1. Al4 Zn1 Zr1 in Cmmm: r2SCAN E above hull 96 meV per atom, cohesive energy 3.84 eV per atom, electronic DOS g(E_F) 0.41 per eV per atom, bare Sommerfeld coefficient 5.88 mJ/(mol K²), mass per unit volume 4.39 g/cm3
2. Rh1 Sn1 Tm1 in P-62m: r2SCAN (remark: 4f levels left out) E above hull 0.0 meV per atom, electronic DOS g(E_F) 0.53 per eV per atom, bare Sommerfeld coefficient 3.75 mJ/(mol K²), mass per unit volume 10.69 g/cm3, formation enthalpy with spin-orbit coupling -0.975 eV per atom
3. chalcopyrite BeSnAs2: r2SCAN average atomic volume at 300 K 22.44 A^3/atom, ρ(300 K) 5.13 g/cm3, bulk modulus K_0 in the static approximation 68 GPa, bulk modulus at 0 K 67 GPa, bulk modulus at 300 K 66 GPa, heat capacity at constant pressure (T = 300 K) 87.6 J/(mol K)
4. ordered In0.5Al0.5N in I-42d: r2SCAN molar heat capacity at constant volume at 50 K 4.6 J/(mol K), molar heat capacity at constant volume at 100 K 12.0 J/(mol K), molar heat capacity at constant volume at 200 K 25.2 J/(mol K), molar heat capacity at constant volume at 298 K 34.4 J/(mol K), molar heat capacity at constant volume at 600 K 44.8 J/(mol K), molar heat capacity at constant volume at 1000 K 48.0 J/(mol K)
5. Co1 Ir2 Rh2 in Immm: r2SCAN E above hull 43 meV per atom, cohesive energy 5.96 eV per atom, electronic DOS g(E_F) 1.10 per eV per atom, bare Sommerfeld coefficient 13.00 mJ/(mol K²), mass per unit volume 16.07 g/cm3, formation enthalpy with spin-orbit coupling 0.004 eV per atom
6. Au1 Pt2 Sc1 in P4/mmm: r2SCAN E above hull 6 meV per atom, cohesive energy 5.69 eV per atom, electronic DOS g(E_F) 0.08 per eV per atom, bare Sommerfeld coefficient 0.72 mJ/(mol K²), mass per unit volume 16.09 g/cm3, formation enthalpy with spin-orbit coupling -0.971 eV per atom
7. TiN in P-6m2: PBEsol+DMFT γ_el 8.664 mJ/(mol K²); vs experiment: TiN (Fm-3m): Sommerfeld coefficient 2.5 mJ/(mol K²) (low-temperature specific heat)
8. O12 Pa1 Rb2 U3 in R-3m: r2SCAN E above hull 55 meV per atom, cohesive energy 6.49 eV per atom, electronic DOS g(E_F) 0.59 per eV per atom, bare Sommerfeld coefficient 24.8 mJ/(mol K²), mass per unit volume 6.18 g/cm3, formation enthalpy with spin-orbit coupling -3.300 eV per atom
9. Ca1 I4 Sn1 in C2/m: r2SCAN+rVV10 molar heat capacity at constant volume at 50 K 94.2 J/(mol K), molar heat capacity at constant volume at 100 K 129.0 J/(mol K), molar heat capacity at constant volume at 200 K 143.4 J/(mol K), molar heat capacity at constant volume at 298 K 147.0 J/(mol K), molar heat capacity at constant volume at 600 K 148.8 J/(mol K), molar heat capacity at constant volume at 1000 K 149.4 J/(mol K)
10. Co1 Ti2 in I4/mcm, on the lattice of Zr2Co: PBEsol+DMFT γ_el 14.415 mJ/(mol K²); vs experiment: Co1 Ti2 (Fd-3m): Sommerfeld coefficient 5.85 mJ/(mol K²) (by heat capacity, on a single crystal)
11. Ga1 Pd4 Sc2 Sn1 in R-3m: r2SCAN E above hull 2 meV per atom, cohesive energy 4.70 eV per atom, electronic DOS g(E_F) 0.46 per eV per atom, bare Sommerfeld coefficient 8.72 mJ/(mol K²), mass per unit volume 8.75 g/cm3, formation enthalpy with spin-orbit coupling -0.879 eV per atom
12. Ce5 O12 Zr2 in C2/m: r2SCAN+U E above hull 37 meV per atom, electronic DOS g(E_F) 0.84 per eV per atom, bare Sommerfeld coefficient 37.6 mJ/(mol K²), mass per unit volume 6.15 g/cm3
13. Pd1 Sc1 in Pm-3m: PBEsol coefficient of linear expansion at 300 K averaged over the three principal axes 13.38 10⁻⁶/K, mean Gruneisen parameter ⟨γ⟩ (300 K) 2.163, heat capacity at constant pressure (300 K) 50.02 J/(mol K), S at 298.15 K 79.66 J/(mol K)
14. (Hf0.51Ti0.39Zr0.1)O2 glass: r2SCAN+rVV10 (remark: a learned potential made the glass) phonon entropy at 300 K 2.29 k_B per atom, zero point energy E_ZP 70.8 meV per atom
15. MgAu7Ga2Bi2 in C2/m: r2SCAN E above hull 74 meV per atom, cohesive energy 3.14 eV per atom, electronic DOS g(E_F) 0.39 per eV per atom, bare Sommerfeld coefficient 11.2 mJ/(mol K²), mass per unit volume 12.94 g/cm3, formation enthalpy with spin-orbit coupling -0.145 eV per atom
16. CaCu2Ga5 in Immm: r2SCAN E above hull 33 meV per atom, cohesive energy 3.29 eV per atom, electronic DOS g(E_F) 0.25 per eV per atom, bare Sommerfeld coefficient 4.72 mJ/(mol K²), mass per unit volume 6.29 g/cm3
17. Mo1 O5 P1 in C2/c, at 8 GPa: PBEsol+DMFT γ_el 25.746 mJ/(mol K²)
18. AlTi3N2 MAX phase: r2SCAN E above hull 15 meV per atom, cohesive energy 6.04 eV per atom, electronic DOS g(E_F) 0.50 per eV per atom, bare Sommerfeld coefficient 7.08 mJ/(mol K²), mass per unit volume 4.64 g/cm3
19. As2 Co1 Mn3 in P-4m2: r2SCAN E above hull 16 meV per atom, cohesive energy 3.71 eV per atom, electronic DOS g(E_F) 0.29 per eV per atom, bare Sommerfeld coefficient 4.08 mJ/(mol K²), mass per unit volume 6.94 g/cm3
20. Ir2 Ti1 V1 in P4/mmm: r2SCAN E above hull 51 meV per atom, cohesive energy 6.64 eV per atom, electronic DOS g(E_F) 0.70 per eV per atom, bare Sommerfeld coefficient 6.64 mJ/(mol K²), mass per unit volume 13.95 g/cm3, formation enthalpy with spin-orbit coupling -0.739 eV per atom
21. As3 Cu3 Sm2 in Pnma: r2SCAN E above hull 21 meV per atom, electronic DOS g(E_F) 0.06 per eV per atom, bare Sommerfeld coefficient 1.04 mJ/(mol K²), mass per unit volume 7.93 g/cm3
22. Mo2NiAs in P21/m: PBEsol+DMFT γ_el 6.564 mJ/(mol K²)
23. ordered Ni2BeGe0.5Si0.5 in P4/mmm: r2SCAN, harmonic high-to-low edge ratio of the lowest-lying vibrational band gap at the r2SCAN level (1 if no gap opens) 1.22, E_ZPE (r2SCAN) 45.8 meV per atom, S_vib(298 K, r2SCAN) 102.4 J/(mol K), volumetric heat capacity at 298 K in the harmonic approximation (r2SCAN) 3.57 MJ/(m³·K)
24. Pd2 Ta1 in Immm: r2SCAN vibrational contribution to the entropy at 50 K 11.1 J/(mol K), vibrational contribution to the entropy at 100 K 39.0 J/(mol K), vibrational contribution to the entropy at 200 K 82.2 J/(mol K), vibrational contribution to the entropy at 298 K 110.1 J/(mol K), vibrational contribution to the entropy at 600 K 161.4 J/(mol K), vibrational contribution to the entropy at 1000 K 199.2 J/(mol K)